Simulation summary

Within r2SCAN+U, HfVO4 [P2/c, No. 13] is found to have a volume of 10 Å³ per atom.
Within r2SCAN+rVV10, ScCo3Al2 [P4/mmm] is found to have a volume of 12 Å³ per atom.
Within HSE12s, Ti4C2SnPb [P2/m, No. 10] is found to have a volume of 15 Å³ per atom.
Within r2SCAN+D3(BJ)-ATM, VTi2Se6 [R-3] is found to have a volume of 21 Å³ per atom.
In the lab, Pt3Mg (P4/mmm) shows a volume of 14.00 Å³/atom (diffraction). L12 Pt3Mg was studied in HSE06, where its volume equals 15 Å³ per atom.
Within r²SCAN, PtAu2ZrO5 [Pm, No. 6] is found to have a volume of 14 Å³ per atom.
CdZn2Te3 [P31m] was studied in LDA, where its volume equals 29 Å³ per atom.
Within MACE-MPA-0 (a learned potential that was trained on PBE), at its own relaxed structure and not DFT's, L12 Mn3Ir [Pm-3m] is found to have a volume of 12 Å³ per atom.
Na3PrHo2Se6 [C2/m, No. 12] was studied in r2SCAN+rVV10, where its volume equals 26 Å³ per atom.
ScO2 [C2/m, No. 12] (under biaxial strain of +2.4% in the (001) plane) was studied in SevenNet-l3i5+D3(BJ) (machine-learned potential), where its volume equals 11 Å³ per atom.
Within r2SCAN+rVV10, Fr2Hg3Ge2S8 [P-1] is found to have a volume of 28 Å³ per atom.
In the lab, TaRu (P4/mmm) shows a volume of 15.79 Å³/atom (diffraction). Within MACE-MPA-0 (machine-learned potential), TaRu [Cmcm] is found to have a volume of 16 Å³ per atom.
Within r2SCAN+rVV10, C11H20N2O4 [P-1, No. 2] is found to have a volume of 7 Å³ per atom.
Within rVV10, Mg2BrI3 [Pm] is found to have a volume of 33 Å³ per atom.
Experimentally, InCl (P213) has a volume of 29.56 Å³/atom (diffraction). alpha-InCl [P213, No. 198] was studied in AM05, where its volume equals 29 Å³ per atom.
As measured, GaS (P63/mmc) has a volume of 21.57 Å³/atom (diffraction). GaS [R-3m, No. 166] was studied in HSE06+D3, where its volume equals 22 Å³ per atom.